Ba4ZrTi3O12 (R-3m) by DFT-r2SCAN => conduction-band effective mass parallel to the ab plane 0.94 m_e, me*[001] 0.78 m_e
tetragonal TlSe (I4/mcm) by r2SCAN+rVV10 => conduction-band effective mass parallel to the ab plane 0.27 m_e, me*[001] 0.18 m_e; vs measured: electron mass = 0.3 m_e (conductivity and Hall effect), electron mass = 0.3 m_e (tetragonal, density-of-states)
C12H8Ag2FeN8 (C2/c, #15) by r2SCAN+rVV10 => electron effective mass at 20° from [101] 2.5 m_e, electron mass parallel to the b-axis 20 m_e, electron effective mass at 15° from [10−1] 44 m_e
C18H26F12HgN2P2S2 (P-1, #2) by r2SCAN+rVV10 => effective electron mass m*e (∥ [110]) 0.69 m_e, electron effective mass at 20° from [1−10] 4.2 m_e
V3SIBr6 (Cm, #8) by r2SCAN+U+rVV10 => electron mass parallel to the b-axis 2.3 m_e, effective electron mass at 4° to the a* axis 4.1 m_e, electron effective mass me* at 4° from c 34 m_e
NaFeGaH6 (P312, #149) by DFT-r2SCAN => conduction-band effective mass parallel to the ab plane 0.99 m_e, me*[001] 1.2 m_e
C28H26Cl6N4Pt (P-1, #2) by r2SCAN+rVV10 => electron effective mass at 23° from the b axis 17 m_e, electron effective mass me* at 9° from c 32 m_e
Mg2Al4Si5O18 (P1, #1) by DFT-r2SCAN => me* at 5° from the (010) plane normal 0.52 m_e, conduction-band effective mass normal to that direction 0.51 m_e
C13H8AgF3N2O3S2 (P-1, #2) by r2SCAN+rVV10 => me* at 19° from the (010) plane normal 14 m_e, electron effective mass me* at 17° from c 37 m_e
weberite-type Ag2NiGaF7 by r2SCAN+U => electron effective mass me* along the a direction 0.50 m_e, electron mass parallel to the b-axis 0.52 m_e, me*[001] 0.54 m_e
CaNi2(AsO4)2 (R-3, #148) by r2SCAN+U => conduction-band effective mass parallel to the ab plane 0.39 m_e, me*[001] 0.46 m_e
MgCdO2 (Cm, #8) by DFT-r2SCAN => effective electron mass m*e (∥ [101]) 0.30 m_e, conduction-band effective mass normal to that direction 0.27 m_e
wolframite-type InVO4 (P2/c, #13) by DFT-r2SCAN => effective electron mass at 31° to the a* axis 1.7 m_e, electron mass parallel to the b-axis 2.3 m_e, electron effective mass me* at 31° from c 8.0 m_e
Nd3TaO7 (Cmcm, #63) by DFT-r2SCAN => me*[001] 0.94 m_e, electron effective mass me* along the a direction 18 m_e, electron mass parallel to the b-axis 43 m_e
Na2BO2(OH) (Pnma, #62) by DFT-r2SCAN => electron mass parallel to the b-axis 0.42 m_e, electron effective mass me* along the a direction 0.58 m_e, me*[001] 0.61 m_e
TlRhMo2O8 (P-3m1, #164) by DFT-r2SCAN => conduction-band effective mass parallel to the ab plane 2.0 m_e
Na3RhF7 (Cm) by DFT-r2SCAN => effective electron mass at 15° to the a* axis 23 m_e
Ba2N2Te (C2/m, #12) by r2SCAN+rVV10 => electron effective mass me* along the a direction 0.23 m_e, electron mass parallel to the b-axis 0.92 m_e, effective electron mass along c* 7.6 m_e
Sc3BO6 (Cmc2_1, #36) by DFT-r2SCAN => electron effective mass me* along the a direction 1.5 m_e, me*[001] 4.1 m_e, electron mass parallel to the b-axis 5.3 m_e
NaInF4 (P3_1, #144) by DFT-r2SCAN => conduction-band effective mass parallel to the ab plane 0.53 m_e, me*[001] 0.54 m_e
RaPbTeO6 (P312, #149) by DFT-r2SCAN => conduction-band effective mass parallel to the ab plane 0.40 m_e, me*[001] 0.60 m_e
C18H11BrCl2N2O (P-1) by r2SCAN+rVV10 => me* (17° from [100]) 1.6 m_e, electron effective mass at 16° from [110] 6.9 m_e, me* (10° from c*) 19 m_e
RbNa2SbO4 (I-42m, #121) by DFT-r2SCAN => conduction-band effective mass parallel to the ab plane 0.49 m_e, me*[001] 0.45 m_e
GdTaO4 (Cmc21) by DFT-r2SCAN => electron effective mass me* along the a direction 0.62 m_e, me*[001] 5.8 m_e, electron mass parallel to the b-axis 8.8 m_e
MgCdTe2 (I-42d, #122) by r2SCAN+rVV10 => conduction-band effective mass parallel to the ab plane 0.17 m_e, me*[001] 0.17 m_e
AgBiCr2O8 (I-4, #82) by DFT-r2SCAN => conduction-band effective mass parallel to the ab plane 1.5 m_e, me*[001] 13 m_e
Cs2HgTiS4 (Fddd, #70) by r2SCAN+rVV10 => electron effective mass me* along the a direction 6.1 m_e, electron mass parallel to the b-axis 13 m_e, me*[001] 17 m_e
AgBS2 (R3c) by DFT-r2SCAN => conduction-band effective mass parallel to the ab plane 2.1 m_e, me*[001] 1.5 m_e
SeS (Fddd, #70) by r2SCAN+rVV10 => electron mass parallel to the b-axis 0.71 m_e, me*[001] 0.93 m_e, electron effective mass me* along the a direction 1.2 m_e
InAlW2O8 (P-3m1, #164) by r2SCAN+U => conduction-band effective mass parallel to the ab plane 2.6 m_e, me*[001] 6.0 m_e
NaGaSi3O8 (P-1) by DFT-r2SCAN => electron effective mass me* at 3° from c 0.48 m_e, effective electron mass at 4° to the a* axis 0.51 m_e, me* at 25° from the (010) plane normal 0.53 m_e
C8H8ClN3O5Ru (P-1, #2) by r2SCAN+rVV10 => electron effective mass me* along the a direction 2.4 m_e